First-principles data

[DFT (r2SCAN)] Bi1 Ca1 Pt1 in P6_3mc: calculated band gap Eg = 0.00 eV
[r²SCAN+rVV10] Ca1 I6 Li2 Sr1 in R3: energy above hull (E_hull) = 28 meV/atom, cohesion energy = 3.27 eV/atom, density = 4.12 g/cm^3, ΔEf with SOC = -1.639 eV/atom
[r²SCAN+rVV10] BCTSe in Ama2, (031) slab (remark: may be polar): E_surf = 0.56 J/m^2
[DFT (r2SCAN)] SrHg2In2 in I4/mmm: plasma frequency ωp = 5.8 eV, rms Fermi velocity = 0.98 ×10⁶ m/s, Fermi-level density of states g(EF) summed over spin = 0.37 per eV per atom, total e–ph coupling constant = 0.61, electron–phonon transport coupling constant λtr = 0.59, phonon energy ħω where cumulative λtr(ω) reaches λtr/2 = 4.4 meV
[r²SCAN+U] monoclinic cerium orthophosphate: principal component of the electric field gradient at the phosphorus site = -0.97 ×10²¹ V/m², asymmetry parameter of the electric field gradient at P = 0.49
[r²SCAN with HSE06 band edges] Ba3NF3 in P21/m, interstitial Ba, in equilibrium with the phases into which the crystal would decompose: formation energy at the VBM for charge state 0 = 2.92 eV
[r²SCAN+rVV10] rhombohedral B (10-11)/trigonal CaMg2As2 (0001): ideal work of separation = 1.83 J/m^2, minimum interfacial distance = 2.17 Å, interface dipole potential = 1.75 eV
[DFT (r2SCAN)] Ni1 Pt3 in R-3m: volume scaling exponent of the magnetic moment = 0.76, bulk modulus (K) = 242 GPa
[DFT (r2SCAN)] Ac2 Mo1 O6 in I4_1/acd: formation energy per atom = -3.17 eV/atom
[DFT-PBEsol] Ge1 Si7 in Cm: frequency of the lowest Γ-point optical mode (negative values denote imaginary frequencies) = 90.74 cm-1
[DFT (r2SCAN)] Al1 Cu3 Pt12 in P4/mmm: ρλ figure of merit along the worst transport axis = 9.87 ×10⁻¹⁶ Ω m²
[DFT (r2SCAN)] Ru1 Sc6 Te2 in P-62m: cell length a = 7.741 Å, unit-cell parameter c = 3.849 Å, density = 5.204 g/cm^3, mean nearest-neighbour distance = 2.853 Å; vs experimental value: a = 7.719 Å (polycrystal, 295 K, powder X-ray diffraction)